First-principles data

- Sc3AlO6 [R-3, #148]: TPSSh computed electronic band gap 5.63 eV
- TaNi2 [I4/mmm, #139]: HSE06 computed electronic band gap 0.00 eV
- manganosite (manganese(II) oxide): r2SCAN+U computed electronic band gap 2.09 eV; vs experiment: band gap = 3.6 eV
- KAg2RhCl6 [R-3, #148]: HSE06 computed electronic band gap 3.15 eV
- Pb2Sn2Se2STe [Cm], +1% biaxial strain in the (001) plane: DD-r2SCANH computed electronic band gap 0.57 eV
- La2Co2S5 [Pnma, #62]: HSE06+D3 computed electronic band gap 2.00 eV
- Ba4As2Te [Pnma, #62]: HSE06 computed electronic band gap 1.69 eV
- TiIrAgGa [F-43m, #216]: MS0 computed electronic band gap 0.00 eV
- ordered ReSTe0.75Se0.25 [R3m, #160], biaxial ε∥ = -0.5%, (0001) plane: LDA computed electronic band gap 0.00 eV
- AuTc(PO4)2 [P-1, #2]: HSE06 computed electronic band gap 1.96 eV
- PbMgS2 [R-3m, #166]: HSE06 computed electronic band gap 1.37 eV
- C5H5ClIAs [P2_1/m, #11]: r2SCAN+D3(BJ) computed electronic band gap 2.71 eV